Simulation summary

| compound | symmetry | functional | remark | result | expt. |
|---|---|---|---|---|---|
| CaAl2S4 | Cccm | HSE06 hybrid DFT | - | ion-clamped dielectric constant 4.43; n 2.11; linear birefringence 0.107; normal-incidence reflectance below the band gap 0.127; electronic part of the polarisability (αel) 19.6 Å³ per formula unit | - |
| C₄H₆CdClN₂O₄P | P-1 | HSE06 hybrid DFT | - | ion-clamped dielectric constant 2.89; n 1.70; linear birefringence 0.193; normal-incidence reflectance below the band gap 0.067; electronic part of the polarisability (αel) 18.8 Å³ per formula unit | - |
| Sr3MnTi2O9 | P-3m1 | HSE06 hybrid DFT | - | ion-clamped dielectric constant 5.52; n 2.35; linear birefringence 0.001; normal-incidence reflectance below the band gap 0.162; electronic part of the polarisability (αel) 25.0 Å³ per formula unit | - |
| strontium manganese fluoride (SrMnF₆) | R-3m | HSE06 hybrid DFT | - | ion-clamped dielectric constant 2.57; n 1.60; linear birefringence 0.059; normal-incidence reflectance below the band gap 0.053; electronic part of the polarisability (αel) 8.11 Å³ per formula unit | - |
| MgGaAlTe₂Se₂ | P1 | HSE06 hybrid DFT | - | ion-clamped dielectric constant 6.19; n 2.49; linear birefringence 0.087; normal-incidence reflectance below the band gap 0.182; electronic part of the polarisability (αel) 30.2 Å³ per formula unit | - |
| BaTaO₂N | P4/mmm | r2SCAN meta-GGA | has imaginary modes | ion-clamped dielectric constant 8.12; n 2.85; linear birefringence 0.919; normal-incidence reflectance below the band gap 0.231; electronic part of the polarisability (αel) 11.6 Å³ per formula unit; highest polar LO phonon frequency 739 cm-1 | - |
| antifluorite Mg₂Si | - | r2SCAN meta-GGA | - | ion-clamped dielectric constant 12.8; lattice contribution to the permittivity ε_latt 6.96; n 3.57; linear birefringence 0.000; normal-incidence reflectance below the band gap 0.317; electronic part of the polarisability (αel) 12.1 Å³ per formula unit | electronic permittivity 13.3, refractive index 4 (at 550 nm, approximate value) |
| Ba₂Ag₂TeSeF₂ | P4mm | r2SCAN meta-GGA | - | ion-clamped dielectric constant 5.37; lattice contribution to the permittivity ε_latt 8.48; n 2.32; linear birefringence 0.290; normal-incidence reflectance below the band gap 0.158; electronic part of the polarisability (αel) 27.0 Å³ per formula unit | - |
| lanthanum rhenium oxide (La₂ReO₅) | I4/m | HSE06 hybrid DFT | - | ion-clamped dielectric constant 4.54; frequency of the lowest-lying optic mode at the zone centre 100 cm-1; highest zone-centre vibrational frequency including the LO shift 791 cm-1 | - |
| strontium zirconium oxide (SrZrO₃) | P4mm | HSE06 hybrid DFT | - | ion-clamped dielectric constant 3.95; n 1.99; linear birefringence 0.008; normal-incidence reflectance below the band gap 0.109; electronic part of the polarisability (αel) 8.48 Å³ per formula unit | - |
| barium lanthanum manganese selenide (BaLa₂MnSe₅) | I4/mcm | HSE06 hybrid DFT | - | ion-clamped dielectric constant 6.98; n 2.64; linear birefringence 0.022; normal-incidence reflectance below the band gap 0.203; electronic part of the polarisability (αel) 39.1 Å³ per formula unit | - |
| Ba6TeSe3S2 | C2/m | r2SCAN and r2SCAN+rVV10 | - | ion-clamped dielectric constant 4.80; lattice contribution to the permittivity ε_latt 7.98; n 2.19; linear birefringence 0.005; normal-incidence reflectance below the band gap 0.139; electronic part of the polarisability (αel) 57.8 Å³ per formula unit | - |
| galena (PbS) | Fm-3m | r2SCAN and r2SCAN+rVV10 | - | ion-clamped dielectric constant 14.4; lattice contribution to the permittivity ε_latt 179; n 3.79; linear birefringence 0.000; normal-incidence reflectance below the band gap 0.339; electronic part of the polarisability (αel) 10.2 Å³ per formula unit | electronic permittivity 17.2 (cubic), refractive index 3.91 (average index) |
| tetragonal BaMoO₄ | - | DFT (PBE) | - | ion-clamped dielectric constant 3.49 | - |
| n = 3 Ruddlesden-Popper Ca₄Ti₃O₁₀ | - | HSE06 hybrid DFT | - | ion-clamped dielectric constant 4.59; n 2.14; linear birefringence 0.018; normal-incidence reflectance below the band gap 0.132; electronic part of the polarisability (αel) 25.8 Å³ per formula unit | - |
| SnSbAsSe | R3m | HSE06 hybrid DFT | - | ion-clamped dielectric constant 7.61; n 2.76; linear birefringence 0.933; normal-incidence reflectance below the band gap 0.219; electronic part of the polarisability (αel) 23.3 Å³ per formula unit | - |
| Rb2CuTaS4 | Fddd | r2SCAN and r2SCAN+rVV10 | - | ion-clamped dielectric constant 4.02; lattice contribution to the permittivity ε_latt 2.44; n 2.00; linear birefringence 0.355; normal-incidence reflectance below the band gap 0.112; electronic part of the polarisability (αel) 26.3 Å³ per formula unit | - |
| lanthanum bismuth aluminum oxide (LaBiAl₂O₆) | Imm2 | r2SCAN meta-GGA | - | ion-clamped dielectric constant 4.96; frequency of the lowest-lying optic mode at the zone centre 47 cm-1; highest zone-centre vibrational frequency including the LO shift 769 cm-1; average polar-mode frequency ⟨ω⟩ 67 cm-1 | - |
| NaTiO(AsO₄) | P2₁/c | HSE06 hybrid DFT | - | ion-clamped dielectric constant 3.58; n 1.89; linear birefringence 0.178; normal-incidence reflectance below the band gap 0.095; electronic part of the polarisability (αel) 10.6 Å³ per formula unit | - |
| zincblende BePo | F-43m | HSE06 hybrid DFT | - | ion-clamped dielectric constant 8.23; n 2.87; linear birefringence 0.000; normal-incidence reflectance below the band gap 0.233; electronic part of the polarisability (αel) 8.53 Å³ per formula unit | - |
| strontium titanium oxide (SrTiO₃) | P2₁/m | HSE06 hybrid DFT | - | ion-clamped dielectric constant 3.18; n 1.78; linear birefringence 0.070; normal-incidence reflectance below the band gap 0.079; electronic part of the polarisability (αel) 8.21 Å³ per formula unit | SrTiO3 (Pm-3m): electronic permittivity 5.8 (powder, infrared reflectivity fit); SrTiO3 (cubic, Pm-3m): refractive index 2.409 (at 589 nm, synthetic); SrTiO3 (phase not stated): size of the birefringence 0.0024 (single crystal, fully 18O-substituted, approximate low-temperature maximum, under 1.40 kV/cm along [110], rotating analyzer) |
| MgHgS2 | Pmc21 | r2SCAN meta-GGA | - | ion-clamped dielectric constant 5.49; lattice contribution to the permittivity ε_latt 5.86; n 2.34; linear birefringence 0.063; normal-incidence reflectance below the band gap 0.161; electronic part of the polarisability (αel) 13.9 Å³ per formula unit | - |
| Ag₂MgGeS₄ | Pmn2₁ | HSE06 hybrid DFT | - | ion-clamped dielectric constant 5.20; n 2.28; linear birefringence 0.096; normal-incidence reflectance below the band gap 0.152; electronic part of the polarisability (αel) 24.9 Å³ per formula unit | - |
| MoTe₂O₇ | P2₁/c | r2SCAN meta-GGA | - | ion-clamped dielectric constant 4.39; lattice contribution to the permittivity ε_latt 11.7; n 2.10; linear birefringence 0.137; normal-incidence reflectance below the band gap 0.125; electronic part of the polarisability (αel) 19.0 Å³ per formula unit | - |
| Ca4SbAsO | I4mm | r2SCAN meta-GGA | - | ion-clamped dielectric constant 7.23; lattice contribution to the permittivity ε_latt 11.1; n 2.69; linear birefringence 0.074; normal-incidence reflectance below the band gap 0.210; electronic part of the polarisability (αel) 27.4 Å³ per formula unit | - |
| LaMnTeO₆ | C2/c | r2SCAN+U and HSE06 | - | ion-clamped dielectric constant 3.83; lattice contribution to the permittivity ε_latt 11.9; n 1.96; linear birefringence 0.181; normal-incidence reflectance below the band gap 0.105; electronic part of the polarisability (αel) 14.2 Å³ per formula unit | - |
| barium indium tantalum oxide (BaInTaO₅) | C2/c | HSE06 hybrid DFT | - | ion-clamped dielectric constant 3.84; n 1.96; linear birefringence 0.055; normal-incidence reflectance below the band gap 0.105; electronic part of the polarisability (αel) 14.6 Å³ per formula unit | - |
| strontium niobium vanadium oxide (SrNb₂V₂O₁₁) | R-3m | HSE06 hybrid DFT | - | ion-clamped dielectric constant 4.18; n 2.04; linear birefringence 0.126; normal-incidence reflectance below the band gap 0.118; electronic part of the polarisability (αel) 29.5 Å³ per formula unit | - |
| C₄H₈BNaO₄ | C2/c | HSE06 hybrid DFT | - | ion-clamped dielectric constant 2.26; n 1.50; linear birefringence 0.089; normal-incidence reflectance below the band gap 0.040; electronic part of the polarisability (αel) 10.9 Å³ per formula unit | - |
| TaIrGe | F-43m | HSE06 hybrid DFT | - | ion-clamped dielectric constant 15.2; n 3.90; linear birefringence 0.000; normal-incidence reflectance below the band gap 0.351; electronic part of the polarisability (αel) 10.6 Å³ per formula unit | - |
| Pb₂HgO₂Cl₂ | C2/m | r2SCAN and r2SCAN+rVV10 | - | ion-clamped dielectric constant 4.96; lattice contribution to the permittivity ε_latt 23.0; n 2.23; linear birefringence 0.069; normal-incidence reflectance below the band gap 0.144; electronic part of the polarisability (αel) 20.4 Å³ per formula unit | - |
| neodymium gallium oxide (NdGaO₃) | Pnma | r2SCANh | - | ion-clamped dielectric constant 4.27; frequency of the lowest-lying optic mode at the zone centre 96 cm-1; highest zone-centre vibrational frequency including the LO shift 712 cm-1 | electronic permittivity 4.41 (along c, 295 K, infrared generalized ellipsometry) |